Computed values

## Li₃Pt₃H₄ [P3̄m1, no. 164]
r²SCAN results
calculated band-gap energy: 0.00 eV

## Bi2Te2Se, sheet
PBE0@PBE results
calculated band-gap energy: 1.90 eV

## AlB₂N₃ [I4̄m2, no. 119]
HSE06@PBE results
calculated band-gap energy: 4.58 eV

## SrH₂ [P4₂/mnm, no. 136]
HSE06 results
calculated band-gap energy: 3.64 eV

## rock salt CeO, biaxially strained by -0.5% in the (111) plane
PBE+SOC results
calculated band-gap energy: 0.00 eV

## monoclinic ZrO2 [P21/c], at 6 GPa
TASK results
calculated band-gap energy: 5.12 eV
experiment: ZrO2 (P21/c) at ambient pressure: band gap 5.5 eV

## Bi₂Ge₇Te₁₀ [R3̄m, no. 166]
HSE06 results
calculated band-gap energy: 0.67 eV

## MgMn2Pd4Sb [P4/mmm]
r²SCAN results
calculated band-gap energy: 0.00 eV

## InGa2AsSb2 [P3m1], (11-20) surface, 4.4 Å film
PBE results
calculated band-gap energy: 1.17 eV

## face-centered cubic Au
PBE+SOC results
calculated band-gap energy: 0.00 eV
experiment: band gap 0 eV (a metal, no gap)

## tetragonal SrTiO₃ [I4/mcm, no. 140]
HSE03 results
calculated band-gap energy: 3.11 eV
experiment: band gap 3.26 eV (perovskite, single crystal, 3 K, optical absorption)

## LaGeSi [P6₃/mmc, no. 194]
r²SCAN results
calculated band-gap energy: 0.00 eV